DFT results

crystal, symmetry, method, result, experiment
ullmannite-type IrSbSe, P213, HSE06 hybrid DFT, calculated direct gap E_g^dir 2.06 eV; calculated band gap including spin-orbit coupling 1.82 eV; calculated smallest same-k valence-to-conduction gap with SOC 1.96 eV, -
copper aluminum ditelluride, #6, r2SCAN+rVV10, calculated direct gap E_g^dir 1.11 eV; calculated band gap including spin-orbit coupling 0.92 eV, "CuAlTe2 (I-42d): band gap = 2.06 eV, band gap = 2.06 eV (approximate)"